According to PBEsol+DMFT, paramontroseite VO₂ (-2.4% biaxial strain in the (010) plane) has a maximum long-time d-shell magnetic moment in the paramagnetic phase of 0.687 μ_B, a maximum equal-time d-shell moment of 1.585 μ_B and a quasiparticle mass enhancement of 2.062. According to rev-vdW-DF2, SO₃ (P4̄2₁c) (at 1 GPa) has a volume per atom of 12.7 Å³/atom. In experiments on SO3 (Pna21) at ambient pressure, the volume is 14.34 Å³/atom (diffraction). At the PBEsol+DMFT level, TiIrZn₂ (F4̄3m) shows a maximum long-time d-shell magnetic moment in the paramagnetic phase of 0.203 μ_B, a maximum equal-time d-shell moment of 1.642 μ_B and a quasiparticle mass enhancement of 1.127. At the r2SCAN level, CaPd₂As₂ (I4/mmm) shows a N(E_F) of 0.35 per eV per atom. At the r2SCAN level, NaAgUS₃ (P2₁/m) shows a mean Bader charge on sodium atoms of 0.87 e, a mean Bader charge on silver atoms of 0.40 e, a mean Bader charge on uranium atoms of 2.09 e and a mean Bader charge on sulfur atoms of -1.12 e. According to HSE06, Cs2TiO2S (Cmcm) has a calculated minimum direct band gap of 3.94 eV and a calculated electronic band gap E_g with SOC included of 3.76 eV. According to r²SCAN+rVV10, In15CmTe8Se16 (Cm) (remark: the magnetic order is undecided) has a maximum magnetic moment on an individual atom of 6.73 μ_B, a spontaneous magnetization of 0.06 T and an energy of the lowest non-ferromagnetic order relative to the ferromagnetic state of 0.0 meV per magnetic atom. At the r2SCAN level, LiAl₅S₈ (F4̄3m) shows a K_0 of 83 GPa. At the r²SCAN+rVV10 level, YIn₂GaI₆ (R3) shows a calculated minimum direct band gap of 2.69 eV and a calculated electronic band gap E_g with SOC included of 2.47 eV. According to r2SCAN, HfTiCo2Ir2Al2 (P-4m2) (remark: metallic, and in good metals electrons carry most of the heat) has a Pugh's ratio B/G of 2.01, a longitudinal speed of sound of 5.41 km/s, a transverse sound velocity of 2.96 km/s, an average sound velocity of 3.30 km/s, a Debye characteristic temperature of 406 K and a minimum lattice contribution to the thermal conductivity of 1.1 W/m-K. According to r2SCAN, Cu₂MgSiSe₂S₂ (Fmm2) has a magnitude of the Mg quadrupole coupling constant of 5.86 MHz, a frequency of the uppermost Mg NQR line of 1.69 MHz, an electric field gradient V_zz at Si of -0.064 ×10²¹ V/m², a quadrupole asymmetry parameter for silicon of 0.63, an electric field gradient V_zz at Se of 25.0 ×10²¹ V/m² and a quadrupole asymmetry parameter for selenium of 0.10. At the r²SCAN+U level, MgCo₄P₁₂O₃₆ (P1) shows an electric field gradient V_zz at Mg of -0.82 ×10²¹ V/m², a quadrupole asymmetry parameter for magnesium of 0.87, a magnitude of the Mg quadrupole coupling constant of 3.97 MHz and a frequency of the uppermost Mg NQR line of 1.07 MHz. According to PBEsol+SOC, Si_Zn in wolframite-type ZnWO₄ (1 in 4) (remark: doubtful: the moment doesn't fit the electron count, so bands are partly filled on this k-mesh) has a total spin moment m_s of the cell of 1.727 μ_B, a largest local magnetic moment (spin contribution) of 0.567 μ_B and a maximum on-site orbital magnetic moment (absolute value) of 0.058 μ_B. According to r²SCAN+U+rVV10, Hg₃VO₂F₆ (C2/m) has an electron effective mass of 0.51 mₑ. According to r2SCAN, the (100) surface of A15 Zr3Au (Pm-3n) (ending in half a plane of Zr over Zr2Au) has a surface relaxation Δz of the outer Zr atoms (relative to the slab center, outward positive) of -0.17 Å. At the r²SCAN+U level, Bi3FeO7 (P21) (at 600 K) shows a κ_L of 1.2 W/m-K, a lattice thermal conductivity κ_pure of isotopically pure material of 1.2 W/m-K, a lattice thermal conductivity including grain-boundary scattering (100 nm grains) of 1.1 W/m-K, a lattice thermal diffusivity of 0.44 mm²/s, a volumetric heat capacity at constant volume of 2.82 MJ/(m³ K) and an anharmonic phonon line width in % of frequency (heat-capacity-weighted average) of 7.7. According to HSE06, the Nb 3d5/2 core level of 3R-NbS2 (R3m) has a binding energy with respect to the top of the valence band of 202.18 eV. According to r²SCAN+rVV10, a-Se₀.₇₈Ge₀.₁₁Sb₀.₁₁ (remark: a learned potential made the glass) has a density of 4.494 g/cm^3, a Young's modulus (Y) of 14.728 GPa, a mean number of nearest neighbours of 2.361, an avg. bond length of 2.449 Å and a formation energy relative to the pure elements of -0.074 eV per atom. At the r2SCAN level, SrRhIrGe₂ (P4/nmm) shows a 4p orbital population per Ge atom (occupied states) of 2.9 and an occupied Ge 4p band centre relative to E_F of -3.69 eV. According to r2SCAN, Mg4Zn3O7 (R-3m) (at 8 GPa) has a volume per atom of 9.1 Å³/atom. At the LDA level, YHTeSe (Pm) shows a calculated electronic band gap of 0.44 eV. At the Stillinger-Weber (force field) level, ordered HgSe₀.₅S₀.₅ (Cmmm) shows a Hill shear modulus of 16.84 GPa, a Young's modulus E in the Hill approximation of 46.00 GPa, a highest phonon frequency at q = 0 for the cell used in the calculation of 438.6 1/cm, a formation energy referenced to the P42/mnm phases of HgS and HgSe of 1.954 meV atom⁻¹, a VRH Poisson's ratio of 0.366 and a speed of sound (longitudinal, polycrystalline) of 3.276 km/s. At the PET-OMat-S+D3(BJ) (machine-learned potential) level, CuAlI₄ (I4̄) shows a K_0 of 15 GPa. At the r²SCAN+rVV10 level, the (010) surface of Rb2PtAs2 (Cmcm) (ending in Rb over 2 As, from the bulk band edges) (remark: The ionisation energy lies outside the usual range, so it may be wrong) shows a surface EA of 0.86 eV.